Simulation summary

## ZnAuPtHf (F-43m, No. 216)
DFT-r2SCAN results
theoretical SOC-corrected band gap: 0.00 eV

## lithium iron(III) oxide (Pna21, No. 33)
r2SCAN+U results
e33,max: 0.81 C m⁻²
largest d33 over all crystal orientations: 9.4 pC/N
largest shear component of the piezoelectric tensor dij: 11.7 pC/N
hydrostatic piezoelectric charge coefficient: 1.0 pC/N
algebraically smallest principal piezoelectric strain constant under a polar-axis field: -4.5 pC/N
max. clamped-film piezoelectric constant e31,f: 0.68 C m⁻²

## Y2HfIr3 (P4/mmm), (100) surface, ending in half a plane of Ir over Y2Hf
DFT-r2SCAN results
outward relaxation of surface Ir atoms relative to the slab center: -0.39 Å

## pyrite-type SiP2 (Pa-3)
DFT-PBEsol results
V/N: 15.4 Å³/atom
experiment: volume = 15.28 Å³/atom (diffraction)

## BiLi3S3 (R-3, No. 148)
r2SCAN shifted to the HSE06 gap + spin-orbit coupling results
zero-frequency electronic refractive index: 2.63
electronic dielectric constant: 6.91
refractive index at 589 nm: 3.02
double refraction at long wavelengths: 0.044
birefringence Δn at 589 nm: 0.017
photon energy at which the direct absorption coefficient reaches 1 μm⁻¹: 2.39 eV

## WBaF7 (P21/c, No. 14)
r2SCAN+U results
W–F nearest-neighbor distance: 1.86 Å
Ba–F nearest-neighbor distance: 2.44 Å

## CuRh3La2 (R-3m, No. 166)
DFT-r2SCAN results
shear modulus G: 33.2 GPa
tensile modulus: 91.8 GPa
Poisson's ratio σ: 0.38
ρ_calc: 9.80 g/cm3
bulk modulus (K): 128 GPa
universal anisotropy: 0.97

## silicon-I, substitutional Gd dopant (GdSi), at the chemical potential limit most favorable to the defect
r2SCAN with HSE06 band edges results
E_f(q = 0, EF = E_VBM): 4.02 eV
E_f(q = -1, EF = E_VBM): 4.83 eV

## La2Fe2Si2N (C2/m)
DFT-r2SCAN results
occupation n_3p per Si atom: 3.0
occupied Si 3p band center relative to the Fermi level: -2.66 eV
occupation n_2p per N atom: 4.0
occupied N 2p band center relative to the Fermi level: -4.60 eV

## hexagonal Laves phase V2Ta
DFT-r2SCAN results
theoretical band gap: 0.00 eV
experiment: band gap = 0 eV (C14, a metal, no gap)

## YNi3AlTl (Imma)
PET-OMat-S (machine-learned potential) results
E_f: -0.31 eV per atom

## In3Pd4Co (P2/m, No. 10), (001) in-plane biaxial strain of +0.8%
DFT-r2SCAN results
net spin moment: 0.00 μB per atom